First-principles data

Formula	Space group	System	Method	Remark	Result	expt.
Zr3RuCu2	P-3m1	-	r2SCAN meta-GGA	-	energy above hull 38 meV/atom; cohesive energy 5.50 eV/atom; states at Fermi level 0.75 per eV per atom; unenhanced Sommerfeld coefficient 10.68 mJ/(mol K²); density 8.02 g/cm³	-
Cu2PtNi	Pmmm	-	GGA-PBEsol	-	lowest optical phonon at the zone centre (negative if imaginary) 103.5 cm⁻¹; mean linear thermal expansion coefficient at 300 K 11.22 10⁻⁶/K; mean Grüneisen parameter at 300 K 2.097; heat capacity at constant pressure at 300 K 99.00 J/(mol K); entropy at 298.15 K 134.24 J/(mol K)	-
ScTiZnAl	I-4m2	-	r2SCAN meta-GGA	-	energy above hull 66 meV/atom; cohesive energy 3.80 eV/atom; states at Fermi level 0.36 per eV per atom; unenhanced Sommerfeld coefficient 3.44 mJ/(mol K²); density 4.44 g/cm³	-
AgPdTe	P4/nmm	-	r2SCAN meta-GGA	-	energy above hull 62 meV/atom; cohesive energy 3.27 eV/atom; states at Fermi level 0.46 per eV per atom; unenhanced Sommerfeld coefficient 3.27 mJ/(mol K²); density 9.17 g/cm³; formation energy with spin-orbit coupling -0.184 eV/atom	-
ScHf3Pd4	Pm	-	r2SCAN meta-GGA	-	energy above hull 19 meV/atom; cohesive energy 5.66 eV/atom; states at Fermi level 0.74 per eV per atom; unenhanced Sommerfeld coefficient 13.92 mJ/(mol K²); density 11.24 g/cm³; formation energy with spin-orbit coupling -0.722 eV/atom	-
YCo4Al8	I4/mmm	-	r2SCAN meta-GGA	-	energy above hull 47 meV/atom; cohesive energy 4.45 eV/atom; states at Fermi level 0.37 per eV per atom; unenhanced Sommerfeld coefficient 11.2 mJ/(mol K²); density 4.90 g/cm³	-
SrMg2O3	Immm	-	GGA-PBEsol	-	lowest optical phonon at the zone centre (negative if imaginary) 107.5 cm⁻¹; mean linear thermal expansion coefficient at 300 K 12.12 10⁻⁶/K; mean Grüneisen parameter at 300 K 1.606; heat capacity at constant pressure at 300 K 120.42 J/(mol K); entropy at 298.15 K 114.90 J/(mol K)	-
Sc4RhAg2In	R-3m	-	r2SCAN meta-GGA	-	energy above hull 17 meV/atom; cohesive energy 4.25 eV/atom; states at Fermi level 0.65 per eV per atom; unenhanced Sommerfeld coefficient 12.32 mJ/(mol K²); density 6.48 g/cm³	-
Ba2InTiS5	Cmc21	-	r²SCAN+rVV10	-	isochoric heat capacity (50 K) 67.5 J/(mol K); isochoric heat capacity (100 K) 135.0 J/(mol K); isochoric heat capacity (200 K) 191.7 J/(mol K); isochoric heat capacity (298 K) 207.9 J/(mol K); isochoric heat capacity (600 K) 220.5 J/(mol K); isochoric heat capacity (1000 K) 223.2 J/(mol K)	-
α-Ga2O3	R-3c	-	r2SCAN meta-GGA	-	volume at 300 K 9.75 Å³/atom; density at 300 K 6.39 g/cm³; static bulk modulus 234 GPa; bulk modulus at 0 K 227 GPa; bulk modulus at 300 K 224 GPa; heat capacity at constant pressure at 300 K 94.0 J/(mol K)	density = 6.4666 g/cm³ (α, corundum), bulk modulus = 220 GPa (powder, synchrotron X-ray diffraction in a diamond-anvil cell); Ga2O3 (C2/m): volume = 10.44 Å³/atom (273 K, diffraction), heat capacity = 91.8 J/(mol K) (298 K)
Lu2RuCu3Si4	P-4m2	-	r²SCAN, quasi-harmonic to first order, at constant pressure, with the electrons' part, if any	-	heat capacity at constant pressure at 300 K by r2SCAN 230 J/(mol K)	-
CoIr4Ga5	P4/mmm	-	r2SCAN meta-GGA	-	energy above hull 32 meV/atom; cohesive energy 5.14 eV/atom; states at Fermi level 0.19 per eV per atom; unenhanced Sommerfeld coefficient 4.5 mJ/(mol K²); density 14.52 g/cm³; formation energy with spin-orbit coupling -0.374 eV/atom	-
Sr3Te2S	P-3m1	-	r²SCAN+rVV10	-	isochoric heat capacity (50 K) 68.4 J/(mol K); isochoric heat capacity (100 K) 117.6 J/(mol K); isochoric heat capacity (200 K) 140.4 J/(mol K); isochoric heat capacity (298 K) 145.2 J/(mol K); isochoric heat capacity (600 K) 148.8 J/(mol K); isochoric heat capacity (1000 K) 149.4 J/(mol K)	-
V12CoGe3	Pmmm	-	r2SCAN meta-GGA	-	energy above hull 14 meV/atom; cohesive energy 4.84 eV/atom; states at Fermi level 1.04 per eV per atom; unenhanced Sommerfeld coefficient 39.0 mJ/(mol K²); density 7.07 g/cm³	-
LaScNi2	Amm2	-	r2SCAN meta-GGA	-	energy above hull 80 meV/atom; cohesive energy 4.62 eV/atom; states at Fermi level 0.68 per eV per atom; unenhanced Sommerfeld coefficient 6.40 mJ/(mol K²); density 6.46 g/cm³	-
Ti2Cu3Ag3	P21/m	2/2 superlattice	PBEsol+DMFT	-	electronic heat capacity coefficient γ 19.784 mJ/(mol K²)	-
a-Si0.84B0.16O0.731N0.792	-	-	r²SCAN+rVV10	a learned potential made the glass	vibrational entropy at 300 K 1.35 k_B per atom; zero-point energy 112 meV/atom	-
CaLaRhCu	Amm2	-	r2SCAN meta-GGA	-	energy above hull 28 meV/atom; cohesive energy 4.27 eV/atom; states at Fermi level 0.60 per eV per atom; unenhanced Sommerfeld coefficient 5.68 mJ/(mol K²); density 6.11 g/cm³	-
Sm4NBr2Cl3	C2/m	-	r²SCAN+rVV10	-	energy above hull 3 meV/atom; states at Fermi level 0.04 per eV per atom; unenhanced Sommerfeld coefficient 1.0 mJ/(mol K²); density 5.94 g/cm³	-
HfTa2Nb2	R-3m	-	r2SCAN meta-GGA	-	energy above hull 47 meV/atom; cohesive energy 6.99 eV/atom; states at Fermi level 1.36 per eV per atom; unenhanced Sommerfeld coefficient 16.00 mJ/(mol K²); density 12.87 g/cm³; formation energy with spin-orbit coupling 0.037 eV/atom	-
Li3Ce2HfS6	C2/m	-	r2SCAN meta-GGA	-	energy above hull 65 meV/atom; cohesive energy 4.97 eV/atom; states at Fermi level 0.38 per eV per atom; unenhanced Sommerfeld coefficient 10.7 mJ/(mol K²); density 4.45 g/cm³; formation energy with spin-orbit coupling -1.902 eV/atom	-
Sr2Ir3O9	I23	-	r2SCAN meta-GGA	-	energy above hull 12 meV/atom; cohesive energy 5.19 eV/atom; states at Fermi level 0.13 per eV per atom; unenhanced Sommerfeld coefficient 4.2 mJ/(mol K²); density 7.72 g/cm³; formation energy with spin-orbit coupling -1.607 eV/atom	-
Sc2O2S	P-3m1	-	PET-OMAD-S (machine-learned potential)	-	entropy at 298.15 K 92.75 J/(mol K)	Sc2O2S (hexagonal, P63/mmc): standard entropy = 90.8 J/(mol K) (298 K)
Ac3CuMn2O9	P-3m1	-	r²SCAN+U	-	energy above hull 0.0 meV/atom; states at Fermi level 0.07 per eV per atom; unenhanced Sommerfeld coefficient 2.6 mJ/(mol K²); density 9.03 g/cm³; formation energy with spin-orbit coupling -2.821 eV/atom	-
MgHgSi2P4	I-4	-	PET-OMAD-S (machine-learned potential)	-	lowest optical phonon at the zone centre (negative if imaginary) 64.78 cm⁻¹; mean linear thermal expansion coefficient at 300 K 4.465 10⁻⁶/K; mean Grüneisen parameter at 300 K 0.622; heat capacity at constant pressure at 300 K 169.76 J/(mol K); entropy at 298.15 K 208.40 J/(mol K)	-
SnV2I6	P-31m	-	r²SCAN+rVV10, quasi-harmonic to first order, at constant pressure, with the electrons' part, if any	-	heat capacity at constant pressure at 300 K by r2SCAN 222.3 J/(mol K)	-
Mg2SiO4	P1	-	r²SCAN, harmonic	-	ratio of the lowest phonon gap's upper edge to its lower (1 if there is no gap) by r2SCAN 1.03; zero-point energy by r2SCAN 86.6 meV per atom; vibrational entropy at 298 K by r2SCAN 101.5 J/(mol K)	Mg2SiO4 (forsterite, Pnma): standard entropy = 95.2 J/(mol K) (298 K, calorimetry)
Ni2Pt5Si	Pbam	-	r2SCAN meta-GGA	-	energy above hull 59 meV/atom; cohesive energy 5.61 eV/atom; states at Fermi level 0.45 per eV per atom; unenhanced Sommerfeld coefficient 8.48 mJ/(mol K²); density 16.77 g/cm³; formation energy with spin-orbit coupling -0.293 eV/atom	-
C2H12ClNNa2O8P2	P21/m	-	r²SCAN+rVV10	-	vibrational entropy (50 K) 28 J/(mol K); vibrational entropy (100 K) 98 J/(mol K); vibrational entropy (200 K) 244 J/(mol K); vibrational entropy (298 K) 364 J/(mol K); vibrational entropy (600 K) 652 J/(mol K); vibrational entropy (1000 K) 918 J/(mol K)	-
Zr2VIn3	R-3m	-	PBEsol+DMFT	-	electronic heat capacity coefficient γ 35.952 mJ/(mol K²)	-
Pd2Pt2Ni3	Cmmm	-	PBEsol+DMFT	-	electronic heat capacity coefficient γ 65.842 mJ/(mol K²)	-
La4Ru2Ag	Cc	-	r2SCAN meta-GGA	-	energy above hull 33 meV/atom; cohesive energy 4.73 eV/atom; states at Fermi level 0.60 per eV per atom; unenhanced Sommerfeld coefficient 9.80 mJ/(mol K²); density 7.46 g/cm³	-